First-principles data

FeMn in P4/mmm, tetragonal, -1.5% biaxial strain in the (100) plane | MEAM (force field) | strain energy 4.059 meV per atom | mean in-plane stress (negative in compression) -3.603 GPa
LiRu2Si in Fm-3m, cubic | DFT (r2SCAN) | theoretical density 8.23 g/cc | cohesion energy 5.05 eV per atom | density of states at the Fermi energy 0.89 per eV per atom
Ag3Cs4F8 in I4/mmm, tetragonal | DFT (PBE) | theoretical density 4.43 g/cc | ΔE vs. competing phases 10 meV per atom | cohesion energy 3.26 eV per atom
B2 MoTa, 1 + 1 superlattice | DFT (PBEsol) (remark: doubtful) | bulk resistivity at room temperature 4.1 micro-ohm cm
InSe3Zr in P-3m1, trigonal | r2SCAN+rVV10 | magnetization M 0.00 μB per atom
Ge2Si in I4/mmm, tetragonal, nanosheet, 2 layers | DFT (LDA) | energy of cleavage 0.88 J m-2
Zr3Ga in I-42m | DFT (r2SCAN) | formation energy per atom -0.34 eV per atom
SeTeZn2 in R3m, rhombohedral | DFT (PBEsol) | calculated minimum direct band gap 0.505 eV; vs experimental value: ZnSe0.5Te0.5 (alloy, F-43m): band gap = 2.3 eV
divanadium pentoxide in Fdd2, orthorhombic | DFT (r2SCAN) | theoretical density 2.17 g/cc | cohesion energy 5.79 eV per atom; vs experimental value: V2O5 (Pmmn): cohesive energy = 5.68 eV per atom (atomization enthalpy at 298 K, from measured heats, thermochemical cycle); V2O5 (rhombic, Pmmn): density = 3.357 g/cm³ (291 K)
Cs2O7P2Sn in P4bm, tetragonal | r2SCAN+rVV10 | theoretical density 4.23 g/cc | ΔE vs. competing phases 5 meV per atom | cohesion energy 5.01 eV per atom
BGGS in P1, triclinic | hybrid DFT (HSE06) | calculated direct gap E_g^dir 3.92 eV; vs experimental value: BaGa2GeS6 (trigonal, R3): band gap = 3.26 eV
AgMnO2 in C2/m, monoclinic | r2SCAN+U+rVV10 | theoretical density 6.52 g/cc | ΔE vs. competing phases -2 meV per atom
GeMgO4Pd in Imma, orthorhombic | DFT (r2SCAN) | formation energy per atom -1.66 eV per atom
O6Os2Rb in Fd-3m, cubic | r2SCAN+rVV10 | formation energy per atom -1.36 eV per atom
manganous chloride, nanosheet, on the lattice of MgCl2 | WC | harmonic average of the effective mass of holes over crystal directions 1.055 m₀ | maximum site-projected spin moment 4.615 μB
B2 RuAl in Pm-3m, +1.6% uniaxial strain along [110] | revPBE | average volume per atom 13.8 Å^3/atom; vs experimental value: unstrained RuAl (Pm-3m): volume = 13.39 Å³/atom (diffraction)